Q: What does DFT (r2SCAN) give for K3GaSe3 in P21/c?
A: The formation energy is -1.3 eV per atom.

Q: What does hybrid DFT (HSE06) give for orthorhombic NbIr$_{5}$ in Cmmm?
A: The formation energy is -0.5 eV per atom.

Task: estimate the DFT (r2SCAN) result for orthorhombic ScRhPtCu in Pmmm.
Answer: formation energy -0.8 eV per atom

Task: estimate the DFT (r2SCAN) result for orthorhombic ScNbB$_{3}$ in Cmcm.
Answer: formation energy -0.9 eV per atom

Task: estimate the BEEF-vdW result for monoclinic RbBiGeS$_{4}$ in P2$_{1}$/c.
Answer: formation energy -0.7 eV per atom

Task: estimate the DFT (r2SCAN) result for tetragonal Ti$_{2}$Ni$_{9}$Pt in P4/mmm.
Answer: formation energy -0.3 eV per atom

Task: estimate the DFT (PBEsol) result for CrNi3Al2 in Cmmm.
Answer: formation energy -0.4 eV per atom

In the lab, PbSeO3 (P21/m) shows a formation enthalpy of -127.3 kcal/mol, or -1.104 eV/atom (298 K).
Task: estimate the r2SCAN+rVV10 result for monoclinic PbSeO$_{3}$ in P2$_{1}$/m.
Answer: formation energy -1.2 eV per atom

Q: What does r2SCAN+U give for delafossite PdCrO$_{2}$?
A: The formation energy is -1.7 eV per atom.

Task: estimate the SevenNet-l3i5 (machine-learned potential) result for BaPbGa4O8 in Pm.
Answer: formation energy -1.9 eV per atom

Q: What does HSE06+D3(BJ) give for VPt2S5Se in P3m1?
A: The formation energy is -0.7 eV per atom.

Task: estimate the DFT (r2SCAN) result for monoclinic RbRh$_{3}$S$_{5}$ in C2/m.
Answer: formation energy -0.7 eV per atom

Q: What does r2SCAN+rVV10 give for Rb3K3Bi2 in P3m1?
A: The formation energy is -0.5 eV per atom.

Q: What does DFT (r2SCAN) give for tetragonal Ta$_{5}$GaSi$_{2}$ in I4/mcm?
A: The formation energy is -0.6 eV per atom.

Task: estimate the DFT (r2SCAN) result for tetragonal SrAg$_{2}$In$_{6}$ in P4/mmm.
Answer: formation energy -0.2 eV per atom

Q: What does DFT (PBEsol) give for tetragonal ErPSe$_{4}$ in I4$_{1}$/amd?
A: The formation energy is -0.7 eV per atom.

Q: What does DFT (r2SCAN) give for orthorhombic NbAuZnGa in Pmmm?
A: The formation energy is -0.3 eV per atom.

Q: What does DFT (r2SCAN) give for tetragonal Zr$_{3}$PdCu$_{2}$ in P4/mmm?
A: The formation energy is -0.3 eV per atom.

Q: What does DFT (r2SCAN) give for trigonal Y$_{3}$RuIr$_{2}$ in P-3m1?
A: The formation energy is -0.7 eV per atom.

Experimentally, Na3P (Na3As type, P63/mmc) has a formation enthalpy of -32 kcal/mol.
Task: estimate the r2SCANh result for cubic Na$_{3}$P in Fm-3m.
Answer: formation energy -0.4 eV per atom

Q: What does r2SCAN+rVV10 give for a random alloy of MoS1.872O0.128 in R3m?
A: The formation energy is -1.0 eV per atom.

Task: estimate the r2SCAN+rVV10 result for monoclinic Li$_{3}$Sn$_{4}$Se$_{8}$ in C2/m.
Answer: formation energy -0.7 eV per atom

Task: estimate the DFT (r2SCAN) result for CaAg6Ga4 in P-6m2.
Answer: formation energy -0.1 eV per atom

Q: What does PET-MAD-S 1.6 (machine-learned potential) give for tetragonal BaAuGa$_{3}$ in I4mm?
A: The formation energy is -0.6 eV per atom.

Task: estimate the hybrid DFT (HSE06) result for InAl3As4 in I-42m.
Answer: formation energy -0.5 eV per atom

In experiments on ZrCo2 (Fd-3m), the formation enthalpy is -107 kJ/mol (298 K, direct synthesis calorimetry).
Task: estimate the LAK result for C15 ZrCo2 in Fd-3m.
Answer: formation energy -0.1 eV per atom

Task: estimate the hybrid DFT (HSE06) result for In3Sc2Os in P4/mmm.
Answer: formation energy -0.4 eV per atom

Task: estimate the PET-OMat-S (machine-learned potential) result for Cd3Zn4Se7 in R3m.
Answer: formation energy -0.7 eV per atom

Task: estimate the DFT (r2SCAN) result for trigonal Sc$_{7}$Hg$_{4}$B$_{12}$ in P-3m1.
Answer: formation energy -0.7 eV per atom

Q: What does rev-vdW-DF2 give for Ca2PbCl6 in P-31m (P-31m order with 33% unlike pairs)?
A: The formation energy is -2.1 eV per atom.

Q: What does r2SCAN+rVV10 give for tetragonal V$_{4}$ZnSb$_{2}$ in I4/mcm?
A: The formation energy is -0.2 eV per atom.

Q: What does DFT (r2SCAN) give for orthorhombic BaPtCuAl$_{5}$ in Imm2?
A: The formation energy is -0.6 eV per atom.